{"formula": "hexagonal YNi₂Zn", "sg": "P6₃/mmc", "xc": "LAK", "remark": "doubtful: it includes the strain energy of another functional's geometry", "ΔHf [eV per atom]": -0.29}
{"formula": "monoclinic Cd₂Si₂SbP₃", "sg": "C2", "xc": "r2SCAN meta-GGA", "atomic volume [Å3/atom]": 23.2}
{"formula": "CaSn2O5", "sg": "P-1", "case": "(001) surface, ending in O over Sn, from the bulk band edges", "xc": "HSE06 hybrid DFT", "valence band maximum below the vacuum level [eV]": 8.74}
{"formula": "rhombohedral Na₄Y₃PaSe₈", "sg": "R3̄m", "xc": "r2SCAN+rVV10", "net magnetization [μB per atom]": 0.00}
{"formula": "tetragonal YScCr₂O₈", "sg": "I4̄m2", "xc": "HSE06 hybrid DFT", "remark": "doubtful", "calculated E_gap [eV]": 1.23}
{"formula": "tetragonal CaNiPdSi₂", "sg": "I4̄m2", "xc": "r2SCAN meta-GGA", "minimum nickel–silicon bond distance d_min [Å]": 2.38, "minimum palladium–silicon bond distance d_min [Å]": 2.38, "minimum calcium–silicon bond distance d_min [Å]": 3.13}
{"formula": "Ti4InGaN2", "sg": "P-6m2", "xc": "r2SCAN meta-GGA", "atomic volume [Å3/atom]": 13.6}
{"formula": "Ni3Co3Ga2", "sg": "Pmmm", "case": "+2.4% biaxial strain in the (001) plane", "xc": "TASK", "calculated E_gap [eV]": 0.00}
{"formula": "tetragonal Ba₄PdP₂", "sg": "I4̄2d", "xc": "r2SCAN+rVV10 and r2SCAN", "dimensionless Fröhlich coupling strength for electrons": 0.994, "polaron binding energy for electrons [meV]": 23, "effective mass of the electron polaron [mₑ]": 0.44, "hole–LO-phonon Fröhlich coupling αh": 0.803, "polaronic binding energy of a hole [meV]": 19, "hole-polaron mass m_pol [mₑ]": 0.33}
{"formula": "orthorhombic (VO)₂P₂O₇", "sg": "Pbcn", "case": "600 K", "xc": "r2SCAN+U", "third- to second-order force ratio F3/F2 in percent at classical thermal displacements": 19, "percentage contribution of four-phonon processes to the scattering of heat-carrying phonons": 19, "coherence contribution to lattice thermal conductivity in percent": 23}
{"formula": "L10 FeNi", "case": "600 K", "xc": "r2SCAN meta-GGA", "third- to second-order force ratio F3/F2 in percent at classical thermal displacements": 18, "percentage contribution of four-phonon processes to the scattering of heat-carrying phonons": 19, "coherence contribution to lattice thermal conductivity in percent": 1}
{"formula": "GaTaSe2", "sg": "P-6m2", "xc": "r2SCAN meta-GGA", "gallium 4s occupation number per atom": 1.6, "normalized first moment of the occupied Ga 4s projected density of states about EF [eV]": -4.86, "gallium 4p occupation number per atom": 1.4, "tantalum 5d occupation number per atom": 4.0, "normalized first moment of the occupied Ta 5d projected density of states about EF [eV]": -2.82, "selenium 4p occupation number per atom": 4.3}
{"formula": "orthorhombic BaHgSe₂", "sg": "Pmc2₁", "xc": "BEEF-vdW", "atomic volume [Å3/atom]": 33.3, "measured": "volume = 30.76 Å³/atom (153 K, diffraction)"}
{"formula": "NbMn2Ga5", "sg": "I4/mmm", "xc": "r2SCAN meta-GGA", "CIELAB lightness L*": 78, "CIE 1976 a* coordinate": 1, "b* (CIELAB color)": 1, "C*": 1}
{"formula": "orthorhombic HfTiB₃", "sg": "Cmcm", "xc": "r2SCAN meta-GGA", "hafnium 5d occupation number per atom": 3.0, "normalized first moment of the occupied Hf 5d projected density of states about EF [eV]": -2.34, "titanium 3d occupation number per atom": 2.8, "normalized first moment of the occupied Ti 3d projected density of states about EF [eV]": -2.68, "boron 2p occupation number per atom": 2.6, "normalized first moment of the occupied B 2p projected density of states about EF [eV]": -4.41}
{"formula": "tetragonal MgHg₂CdTe₄", "sg": "I4̄2m", "xc": "r2SCAN+rVV10 and r2SCAN", "maximum e33 over all directions [C/m²]": 0.12, "max. longitudinal piezo coefficient d [pC/N]": 3.1, "largest shear piezoelectric strain coefficient [pC/N]": 6.5, "absolute value of the hydrostatic piezoelectric charge coefficient [pC/N]": 0.0, "largest longitudinal piezoelectric voltage constant [mV m/N]": 23.5, "maximum k_t² [%]": 0.2}
{"formula": "FePtGaO6", "sg": "P-31c", "xc": "r2SCAN+U shifted to the HSE06 gap", "refractive index at 589 nm (E ⊥ c)": 0.90, "refractive index along the c axis at 589 nm": 0.96}
{"formula": "orthorhombic (ClO₂)NbF₆", "sg": "Pmmn", "xc": "r2SCAN+rVV10", "density of states effective mass for electrons [mₑ]": 17, "effective density of states at the conduction band edge at room temperature [per cm³]": 1.8e+21, "energy separation between the two lowest conduction bands [eV]": 0.00, "effective mass (holes) [mₑ]": 3.7, "hole DOS mass mdh [mₑ]": 8.2, "effective valence band density of states (300 K) [per cm³]": 5.9e+20}
{"formula": "orthorhombic Cs₃Pb₄CuF₁₂", "sg": "Immm", "xc": "DD-RSH-CAM", "calculated DD-RSH-CAM band gap [eV]": 5.77}
{"formula": "orthorhombic CaRh₆In₅", "sg": "Cmmm", "xc": "r2SCAN meta-GGA", "interband imaginary permittivity ε″ at 3 eV": 10, "interband imaginary permittivity ε″ at 5 eV": 8.2}
{"formula": "monoclinic Y₂Zr₃Sn₄", "sg": "P2₁/c", "xc": "r2SCAN meta-GGA", "Vzz at the Y nucleus [×10²¹ V/m²]": -2.18, "Y quadrupolar asymmetry parameter ηQ": 0.67}
{"formula": "monoclinic KNiRhS₃", "sg": "P2₁/m", "xc": "HSE06 hybrid DFT", "calculated smallest direct band-gap energy Eg,dir [eV]": 2.08}
{"formula": "orthorhombic Y₃AuC", "sg": "Pnma", "xc": "r2SCAN meta-GGA", "interband imaginary permittivity ε″ at 3 eV": 8.4, "interband imaginary permittivity ε″ at 5 eV": 6.8}
{"formula": "PdAl4Si", "sg": "I41/amd", "xc": "mBEEF", "remark": "doubtful: it includes the strain energy of another functional's geometry", "ΔHf [eV per atom]": -0.37}
{"formula": "rhombohedral Cs₂SnS₂O₈", "sg": "R3̄m", "xc": "DFT (PBEsol)", "C13 [GPa]": 16.42, "C33 [GPa]": 32.08, "C44 [GPa]": 18.65, "isotropic Poisson ratio (VRH)": 0.320, "longitudinal sound velocity vl (polycrystalline) [km s⁻¹]": 3.166, "transverse acoustic velocity vT in polycrystalline form [km s⁻¹]": 1.630}
{"formula": "rhombohedral Ag₆TeO₆", "sg": "R3̄", "case": "mobile electrons", "xc": "r2SCAN+SOC", "remark": "The undoped crystal's own electrons and holes change the coefficient by 10 μV/K or more up to 10¹⁹ per cm³ at 600 K and up to 10¹⁹ at 900 K, and the second set's often at heavier doping and lower temperature too. Those values hang on the gap, and on giving electrons and holes the same relaxation time. r2SCAN usually makes a gap too narrow. HSE06 gives these bands a gap of 1.20 eV", "Seebeck coefficient α for a doping density of 1e+18/cm³ at 600 K [μV/K]": -222, "Seebeck coefficient α for a doping density of 1e+19/cm³ at 600 K [μV/K]": -285, "Seebeck coefficient α for a doping density of 1e+20/cm³ at 600 K [μV/K]": -140}
{"formula": "trigonal Sr₄Ru₂O₉", "sg": "P321", "xc": "r2SCAN and HSE06", "frequency ω of the strongest infrared-active mode [cm⁻¹]": 675, "maximum IR mode intensity [km/mol]": 2004, "total intensity of the IR-active modes [km/mol]": 11564, "ωLO,max [cm⁻¹]": 777}
{"formula": "monoclinic LiIn₂S₃I", "sg": "Cm", "xc": "r2SCAN+rVV10", "Vzz at the Li nucleus [×10²¹ V/m²]": 0.087, "Li quadrupolar asymmetry parameter ηQ": 0.98, "Li quadrupolar coupling magnitude [MHz]": 0.085, "maximum lithium nuclear quadrupole resonance (NQR) frequency [MHz]": 0.049, "Vzz at the I nucleus [×10²¹ V/m²]": 56.2, "I quadrupolar asymmetry parameter ηQ": 0.38}
{"formula": "monoclinic Ba₆Bi₃P", "sg": "P2₁/c", "xc": "r2SCAN+rVV10", "atomic volume [Å3/atom]": 46.3}
{"formula": "tetragonal MnSnO₄", "sg": "I4₁md", "xc": "r2SCAN+U shifted to the HSE06 gap", "calculated offset of the absorption onset above the band gap [eV]": 0.63, "direct optical absorption onset E_onset at 10 μm⁻¹ [eV]": 3.23, "optical absorption coefficient for vertical transitions at a wavelength of 589 nm [per μm]": 0.00, "theoretical maximum power conversion efficiency of a 0.5 μm thick solar cell from direct absorption [%]": 4.2}
{"formula": "tetragonal TiRh₂Zn", "sg": "P4/mmm", "xc": "r2SCAN meta-GGA", "maximum ρλ over the transport axes [×10⁻¹⁶ Ω m²]": 106}
{"formula": "trigonal Hf₂NbS₃Te₃", "sg": "P3m1", "case": "biaxial ε∥ = -3%, (0001) plane", "xc": "r2SCAN+D3(BJ)", "lattice parameter along the a axis [Å]": 3.570, "c-axis length [Å]": 19.40, "calculated density [g/cm³]": 7.202, "mean nearest-neighbor separation [Å]": 2.647, "shortest Nb–neighbor distance in the first coordination shell [Å]": 2.484, "distance from Nb to its farthest first-shell neighbor [Å]": 2.484}